Calculated properties

When electrons in SrSF (No. 64) is calculated with HSE06 + spin-orbit coupling, the Seebeck coefficient at 900 K (doping 1e+18 per cm³) is -801 μV/K, the Seebeck coefficient at 900 K (doping 1e+19 per cm³) is -603 μV/K, the Seebeck coefficient at 900 K (doping 1e+20 per cm³) is -404 μV/K and the Seebeck coefficient at 900 K (doping 1e+21 per cm³) is -200 μV/K.

When Cu2ScInO4 (No. 164) (at 600 K) is calculated with r2SCAN, the frequency below which heat is carried in 100 nm grains (50%) is 84 cm-1 and the frequency below which heat is carried in 100 nm grains (90%) is 254 cm-1.

When Rb2GeCl2Br4 (C2/m) is calculated with PET-MAD-S 1.6+D3(BJ) (machine-learned potential) (remark: doubtful), the bulk modulus is 17 GPa.

We ran r2SCAN on LaNi3Zn2 (P6/mmm) and found that its shear modulus is 57.1 GPa, its Young's modulus is 148 GPa, its Poisson ratio is 0.30, its density is 8.10 g/cm³, its hydrostatic bulk modulus is 121 GPa and its universal anisotropy index is 0.04.

We ran r2SCAN+rVV10 shifted to the HSE06 gap on TeSe2 (C2) and found that its calculated onset above band gap is 0.09 eV, its onset of direct absorption at 10 per μm is 1.71 eV, its direct absorption at 589 nm is 27 per μm and its efficiency of an ideal solar cell 0.5 μm thick by direct absorption is 29.5 %.

When K2UI5 (No. 62) is calculated with r2SCAN+U, the formation energy is -1.52 eV/atom.

When calcium D-gluconate (C12H22CaO14) (No. 5) is calculated with r2SCAN+rVV10, the field gradient Vzz (Ca) is 0.63 ×10²¹ V/m², the field gradient's asymmetry (Ca) is 0.92, the quadrupole coupling size (Ca) is 0.618 MHz and the highest NQR line (Ca) is 0.120 MHz.

When the (0001) facet of TlNdSe2 (No. 166) is calculated with r2SCAN+rVV10, the surface energy is 0.32 J/m2.

We ran r2SCAN+rVV10 on Ce(NH3)3Cl3 (P-1) and found that its magnetisation is 0.055 T.

We ran r2SCAN on Sc3RuZn8 (P3m1) and found that its formation energy is -0.36 eV/atom.

We ran PET-OMAD-S (machine-learned potential) on ordered Ga0.2Al0.8As0.2Sb0.8 (No. 160) (remark: without LO-TO splitting) and found that its highest zone-center phonon frequency is 348 cm-1.

When Ba5Bi2O2 (No. 12) is calculated with r2SCAN+rVV10, the bulk modulus is 30 GPa.

When strontium titanium oxide (SrTiO3) (No. 38) is calculated with r2SCAN (remark: doubtful), the mean electron effective mass is 0.61 m_e. Experimentally, SrTiO3 (Pm-3m) has an electron mass of 1.3 m_e (density-of-states, degenerate n-type, Schottky barrier tunnelling).

When the point defect H_i in Cd3BeS4 (No. 121) (in the growth that favours it most) is calculated with r2SCAN with HSE06 band edges, the formation energy with Fermi level in mid gap is 1.45 eV.

When K6CdF8 (No. 225) is calculated with HSE06, the calculated least direct gap is 6.85 eV.

When Rb2EuP4O12 (No. 82) is calculated with r2SCAN, the electrons per atom (filled shells, Rb 4p) is 6.0, the band centre from the valence band top (filled shells, Rb 4p) is -13.37 eV, the electrons per atom (filled shells, Eu 5d) is 0.7, the band centre from the valence band top (filled shells, Eu 5d) is -8.13 eV, the electrons per atom (filled shells, Eu 4f) is 7.0 and the band centre from the valence band top (filled shells, Eu 4f) is -0.06 eV.

When ordered Sr0.75Ca0.25VO3 (No. 8) is calculated with r2SCAN+U, the mean electron effective mass is 2.30 m_e.

When holes in GaAl2Sb3 (No. 9) is calculated with HSE06 + spin-orbit coupling, the highest power factor over relaxation time (with a coefficient of at least 100 microvolt per K, 600 K) is 15 ×10¹⁰ W/(m K² s) and the highest power factor over relaxation time (with a coefficient of at least 100 microvolt per K, 900 K) is 32 ×10¹⁰ W/(m K² s).

We ran r2SCAN on Na2MgSiO4 (No. 7) and found that its highest mode slope is 6.3 cm-1/GPa, its highest mode Gruneisen parameter is 0.52, its least Gruneisen parameter of modes from 50 cm-1 is -0.3 and its bulk modulus is 79 GPa.

We ran PBEsol on famatinite Cu3SbS4 (-1.6% uniaxial strain along [110]) and found that its density of states within about 0.2 eV of the Fermi level is 0.248 states/eV per atom, its energy relative to the unstrained cell is 1.218 meV/atom and its uniaxial stress, positive in tension is -1.227 GPa.

We ran r2SCAN and r2SCAN+rVV10 on diiodine tetroxide (IO2) (No. 14) and found that its highest polar longitudinal frequency is 828 cm-1.

When smithsonite (ZnCO3) (R-3c) (at 6 GPa) is calculated with PET-MAD-S 1.6 (machine-learned potential), the volume is 8.9 Å³/atom. Measurements on ZnCO3 (R-3c) at ambient pressure find a volume of 9.39 Å³/atom (diffraction).

We ran r2SCAN on K2PbHgF8 (No. 10) and found that its energy above hull is 23 meV/atom, its cohesive energy is 3.35 eV/atom, its density is 5.10 g/cm³ and its formation energy with spin-orbit coupling is -2.320 eV/atom.

We ran r2SCAN+U on SrMoSbO6 (No. 163) and found that its electron density of states mass is 9.7 m_e, its effective density of conduction states at 300 K is 7.6e+20 per cm³, its distance to the next conduction band of its spin is 0.00 eV, its hole mass is 5.4 m_e, its hole density of states mass is 8.5 m_e and its effective density of valence states at 300 K is 6.2e+20 per cm³.

When Li2YScSe4 (No. 10) is calculated with HSE06, the calculated least direct gap is 2.23 eV, the calculated band gap with spin-orbit coupling is 2.05 eV and the calculated least direct gap with spin-orbit coupling is 2.08 eV.

We ran TM on MoPtNi2 (I4/mmm) and found that its formation energy is -0.12 eV/atom.

We ran r2SCAN on Sc6GaP2Se3 (No. 12) and found that its mean interband ε2 from 800 to 2500 nm is 15.

We ran r2SCAN on the (100) facet of chromium(II) hydride (CrH2) (No. 139) (terminated by CrH2 over CrH2) and found that its tensile surface stress averaged over directions is 0.6 N/m.

When C12H12N2S2 (No. 14) is calculated with r2SCAN+rVV10, the quadrupole coupling size (S) is 36.9 MHz and the highest NQR line (S) is 20.5 MHz.

We ran GAM on CsNaSe (No. 129) and found that its formation energy is -0.92 eV/atom.

We ran r2SCAN+rVV10 on CuZn2SnSe4 (No. 121) and found that its states at the Fermi level is 0.37 per eV per atom.

When fingerite (Cu11V6O26) is calculated with r2SCAN+U, the volume is 11.5 Å³/atom. As measured, it has a volume of 11.49 Å³/atom (diffraction).